DFT results

2H-tungsten ditelluride (P6₃/mmc, No. 194) | DD-r2SCANH with spin-orbit coupling | excess of the least direct gap over the band gap by DD-r2SCANH: 0.05 eV
magnesium tungstate (C2/c, No. 15) | r2SCAN+rVV10 | bulk modulus: 66 GPa [lab value: MgWO4 (wolframite, P2/c): bulk modulus 160 GPa (powder, high-pressure x-ray diffraction)]
barium cuprate (Cmcm, No. 63), absolute temperature 300 K | r²SCAN | lattice thermal conductivity (a): 4.1 W/(m K) | lattice thermal conductivity (b): 4.8 W/(m K) | lattice thermal conductivity (c): 8.1 W/(m K)
Ta2NbW3Mo6 (Immm), (001) surface, 6.7 Å film | HSE | density of states within about 0.2 eV of the Fermi level: 0.812 states/eV per atom
YbFePoO₆ (P-31c, No. 163) | r2SCAN+U | quadrupole coupling size (O): 6.63 MHz | highest NQR line (O): 1.86 MHz
TiTe3O8 (Ia-3) | HSE (remark: without LO-TO splitting) | top optical phonon: 893 cm⁻¹
Zn5NiO6 (C2/m), +1.5% shear strain between [100] and [010] | PET-OMat-S (machine-learned potential) | lowest optical phonon at the zone centre (negative if imaginary): 123.0 cm⁻¹
Nb₂VFe (P4/mmm, No. 123) | r²SCAN | states at the Fermi level: 0.76 per eV per atom
Im-3m Ta(100) on Pnma NiSi(011) | r2SCAN+rVV10 | work of separation: 4.53 J/m² | shortest distance across: 2.49 Å | contact potential: -0.895 eV
L12 FePd3 (Pm-3m), (110) surface | r²SCAN | surface energy: 1.86 J/m²
half-Heusler NbIrGe | r²SCAN | strongest infrared line: 219 cm-1 | strongest infrared line's intensity: 1265 km/mol | total infrared intensity: 1365 km/mol | highest polar longitudinal frequency: 265 cm-1
PdCu₃Ga₃ (P6₃/m, No. 176), (0001) slab, thickness t = 8.3 Å | r²SCAN | surface energy: 1.05 J/m²
CsClF₂ (Pnnm, No. 58) | HSE | volume: 28.1 Å³ per atom
Ti12Mn12N5 (F-43m), double counting: fixed, bands: r2scan, kelvin: 600 | r2SCAN+DMFT at 600 K with a fixed double counting | magnetic ions' share of the states at the poorer edge of the gap by DMFT, taken as 0 if there is no gap or a wide band sets it: 0.00 %
Cu₂ZnSiSe₃S (Cm, No. 8) | r²SCAN | bulk modulus: 76 GPa
Ag2Se (Fm-3m) | r²SCAN | colour CIELAB (L*): 59 | colour CIELAB (a*): 3 | colour CIELAB (b*): 6 | colour CIELAB (C*): 6
Ti₃NiIr₂In₂Al (Amm2, No. 38) | r²SCAN | interband ε2 (3 eV): 19 | interband ε2 (5 eV): 10
Ag₂Nb₃TeS₆ (Amm2, No. 38) | PBEsol+DMFT at 600 K with a fixed double counting, paramagnetic | paramagnet's gap by DMFT: 0.0 eV | mass enhancement by DMFT: 1.10 | electronic heat capacity coefficient γ by DMFT, per formula unit: 10.7 mJ/(mol K²) | instantaneous local moment by DMFT: 1.677 μB | lasting local moment by DMFT: 0.13 μB
ZnSiAs₂(110) [I-42d]/ZnSe(110) [F-43m] interface | HSE (remark: not checked against measurements) | valence offset (film less substrate): 0.89 eV | conduction offset (film less substrate): 0.24 eV
hexagonal La2O3 (P-3m1), N on O's site next to Sr on La's site | HSE (remark: the host may rearrange around N_O–Sr_La(0)) | metastable transition level above valence band (0/-1): 1.96 eV | metastable transition level below conduction band (0/-1): 3.34 eV
ordered Ba₀.₇₅Ca₀.₂₅Ag (P4/mmm, No. 123) | r²SCAN | wavelength (dip in reflectance): 630 nm | reflectance (dip in reflectance): 34 %
BaRh₂Zn₃ (Cmcm, No. 63) | r²SCAN | unscreened plasma energy of free electrons: 2.51 eV | least unscreened plasma energy over polarisations: 1.79 eV | lowest plasmon: 10.20 eV | plasmonic quality −ε1/ε2 at 633 nm: 0.35 | sunlight absorbed by an opaque piece: 41 % | daylight through a 10 nm film: 31 %
Bi4FeAl7O18 (P2) | r2SCAN+U and HSE06 (remark: signs depend on the cell's orientation) | piezoelectric strain coefficient (d34): 0.4 pC/N | piezoelectric strain coefficient (d36): -0.6 pC/N
Hf₂N₂S (P-3m1, No. 164), 4 GPa | CHGNet 0.3.0 (machine-learned potential) | volume: 14.0 Å³ per atom